Computed values

We ran r2SCAN+D4 on AsMo7NbSe in P4mm, no. 99 and found that its K_0 is 115 GPa.
When CaGa2Sc in P4/mmm, no. 123 is calculated with DFT (r2SCAN), the K_0 is 58 GPa.
We ran DFT (r2SCAN) on ordered LaPd2As1.5P0.5 in P-4m2, no. 115 and found that its K_0 is 120 GPa.
When MgCd4ZnS6 in P3m1 is calculated with PET-MAD-S 1.6 (machine-learned potential), the K_0 is 61 GPa.
When DySb in Fm-3m is calculated with DFT (r2SCAN), the K_0 is 66 GPa.
When Cu2GeS3 in Imm2, no. 44 is calculated with DFT (r2SCAN), the K_0 is 82 GPa.
When C2CaNiO6 in R-3, no. 148 is calculated with r2SCAN+U, the K_0 is 109 GPa.
When Dy2Ni2Sn in Immm, no. 71 is calculated with DFT (r2SCAN), the K_0 is 99 GPa.
We ran r2SCAN+rVV10 on InLa3Se6 in Cmc21, no. 36 and found that its K_0 is 52 GPa.
When huebnerite MnO4W is calculated with revPBE, under hydrostatic pressure, the K_0 is 97 GPa. As measured, MnO4W (P2/c) has a bulk modulus of 131 GPa (single crystal, high-pressure single-crystal diffraction of Macavei and Schulz).
When AgIn2Ti in P4/mmm, no. 123 is calculated with DFT (r2SCAN), the K_0 is 88 GPa.
When GaIn2 in I4/mcm, no. 140 is calculated with r2SCAN+rVV10, the K_0 is 49 GPa.